{"compound": "Au6 Sc1 Zn6", "space_group": "Immm, No. 71", "method": "DFT-r2SCAN", "atomic volume [Å³ per atom]": 16.3}
{"compound": "O4 Sc1 Ta1", "space_group": "C2/m, No. 12", "method": "DFT-HSE06", "remark": "without LO-TO splitting", "highest-frequency Γ mode without LO–TO splitting [cm^-1]": 887}
{"compound": "amorphous Si72Al22Ca6 oxynitride with 70% N", "method": "DFT-r2SCAN", "remark": "a learned potential made the glass", "static relative permittivity": 8.253}
{"compound": "Ba2 Sn15 Sr2", "space_group": "R-3m, No. 166", "method": "DFT-r2SCAN", "unscreened plasma frequency [eV]": 3.06, "Fermi velocity vF (rms) [×10⁵ m/s]": 4.35, "resistivity–mean free path product (ρλ) [×10⁻¹⁶ Ω m²]": 26.0, "lowest plasma frequency ωp [eV]": 2.92, "maximum plasma frequency [eV]": 3.33, "ρ0λ along the best axis [×10⁻¹⁶ Ω m²]": 24.0}
{"compound": "As1 Cd1 P1", "space_group": "P4_32_12, No. 96", "method": "DFT-r2SCAN", "K0 [GPa]": 55}
{"compound": "Co1 Mn1 Ti1 V1", "space_group": "P4mm, No. 99", "method": "DFT-r2SCAN", "absolute value of eQV_zz/h at the vanadium nucleus [MHz]": 1.20, "max. NQR freq. (V) [MHz]": 0.257, "electric field gradient Vzz at Mn [×10²¹ V/m²]": 0.75, "manganese electric field gradient (EFG) asymmetry parameter": 0.00, "absolute value of eQV_zz/h at the manganese nucleus [MHz]": 5.97, "max. NQR freq. (Mn) [MHz]": 1.79}
{"compound": "Cd2 S2 Te1 Zn1", "space_group": "P3m1, No. 156", "system": "+1.5% uniaxial strain along [1-100]", "method": "DFT-PBEsol", "atomic volume [Å³ per atom]": 25.9}
{"compound": "Co2 Ga1 Ni1", "space_group": "P4/mmm, No. 123", "method": "DFT-PBEsol", "total magnetic moment per atom [μB/atom]": 0.74}
{"compound": "Ag1 Ni5 Se8", "space_group": "I-4m2, No. 119", "method": "DFT-HSE06", "D(E) averaged from about 0.4 eV below to about 0.4 eV above EF [states/eV per atom]": 0.472}
{"compound": "hexagonal Ge2Sb2Te5", "space_group": "P-3m1", "method": "r2SCAN+rVV10", "Ge 4s PDOS at EF (states/eV/Ge atom)": 0.007, "Ge 4p PDOS at EF (states/eV/Ge atom)": 0.022, "Sb 5s PDOS at EF (states/eV/Sb atom)": 0.001, "Sb 5p PDOS at EF (states/eV/Sb atom)": 0.13, "Te 5s PDOS at EF (states/eV/Te atom)": 0.004, "Te 5p PDOS at EF (states/eV/Te atom)": 0.032}
{"compound": "Sc5Ge4", "space_group": "Pnma", "method": "DFT-r2SCAN", "atomic volume [Å³ per atom]": 19.8}
{"compound": "As2 O9 Zn4", "space_group": "P2_1/c, No. 14", "system": "nitrogen on the oxygen site, site 4e at 0.28 0.18 0.15", "method": "r2SCAN with HSE06 band edges", "(+/0) charge transition level above the VBM [eV]": 0.99, "(+/0) charge transition level below the CBM [eV]": 2.81, "(0/-) charge transition level above the VBM [eV]": 1.47, "(0/-) charge transition level below the CBM [eV]": 2.33}
{"compound": "C1 Hf1 Se1 Zr1", "space_group": "P-6m2, No. 187", "method": "DFT-r2SCAN", "atomic volume [Å³ per atom]": 16.2}
{"compound": "Y4Rh2Pd", "space_group": "I-42d", "method": "DFT-r2SCAN", "(ρλ)_max (worst transport axis) [×10⁻¹⁶ Ω m²]": 41.9}
{"compound": "Mg5 Ni9 P7", "space_group": "P-6, No. 174", "method": "DFT-r2SCAN", "E_form [eV atom⁻¹]": -0.64}
{"compound": "MoSi2-type Ti2Pd", "method": "DFT (LDA)", "atomic volume [Å³ per atom]": 15.1, "measured": "volume 16.00 Å³/atom (diffraction)"}
{"compound": "Y3InN", "space_group": "Pm-3m", "system": "+1.5% biaxial strain in the (001) plane", "method": "DFT-HSE06", "calculated band gap Eg [eV]": 0.00}
{"compound": "MnB4", "space_group": "Pnnm", "system": "+0.75% uniaxial strain along [100]", "method": "DFT-r2SCAN", "longest B–X distance (X = first-shell neighbor) [Å]": 2.148, "strain averaged over the two transverse directions [%]": -0.096}
{"compound": "Mg5 Sn3", "space_group": "Cmmm, No. 65", "method": "DFT-r2SCAN", "(ρλ)_max (worst transport axis) [×10⁻¹⁶ Ω m²]": 26.7}
{"compound": "Fr1 O18 P6 V1 Zn1", "space_group": "P1, No. 1", "method": "r2SCAN+U", "electron effective mass [m_e]": 25.00}
{"compound": "Cu3 Na2 O4", "space_group": "C2/m, No. 12", "method": "r2SCAN+U", "mass per unit volume [g/cm³]": 5.07, "signed distance to the hull of all other phases (positive above) [meV atom⁻¹]": 19}
{"compound": "U2Co2Sn", "space_group": "P4/mbm", "method": "DFT-r2SCAN", "magnetic moment on the uranium atom [μB]": 1.85, "magnetic moment on the cobalt atom [μB]": -0.93, "magnetic moment on the tin atom [μB]": -0.03}
{"compound": "Cr1 S1 Se1", "space_group": "P6_3mc, No. 186", "method": "r2SCAN+rVV10", "effective mass of electrons in the (001) plane [m_e]": 1.5, "effective mass of electrons along the crystallographic c axis [m_e]": 8.1}
{"compound": "Ba3SrMg2Te2O12", "space_group": "R3m", "method": "DFT-r2SCAN", "maximum Pockels coefficient r_max [pm/V]": 0.59, "max. electro-optic FOM (n³r) [pm/V]": 4.13, "max. EO figure of merit n³r/εr (εr parallel to the field) [pm/V]": 0.26}